compound & symmetry & system & method & result & experiment \\
\hline
TiSeTe & #156 & freestanding sheet, 3-layer slab & rev-vdW-DF2 & energy of cleavage 0.39 J/m^2 & - \\
Ba3ZrO5 & #123 & point defect O_i & DFT-PBE & O–host binding energy for a single guest atom 0.40 eV; excess volume of the cell with one added O atom over the pristine cell 9.6 Å^3; change in total cell magnetisation on addition of one oxygen atom 0.00 Bohr magnetons & - \\
LiISe3 & #173 & - & PBE0 & calculated energy gap 2.93 eV & - \\
Cu2O & Pn-3m & -1% biaxial strain in the (001) plane & DFT-PBEsol & volume 12.6 A^3/atom & unstrained Cu2O (Pn-3m): volume = 12.96 Å³/atom (diffraction) \\